First-principles data

With DD-r2SCANH, we obtain for ordered Bi2Te1.5S1.5 (Pmn2_1) (+0.75% shear deformation between [010] and [100]) a theoretical band gap of 1.21 eV. When unstrained Bi2Te1.5S1.5 (alloy, R-3m) is measured, the band gap is 0.2 eV (ARPES at 10-80 K).
Calculations on Sc6WO12 (R-3) with HSE06 hybrid DFT yield a theoretical band gap of 4.68 eV.
Calculations on Cs5CuBi2 (R-3m) with HSE06 hybrid DFT yield a theoretical band gap of 1.10 eV.
Calculations on Sr2BeAs2 (Cmc2_1) (cell parameters taken from Sr2BeP2) with HSE06 hybrid DFT yield a theoretical band gap of 0.00 eV.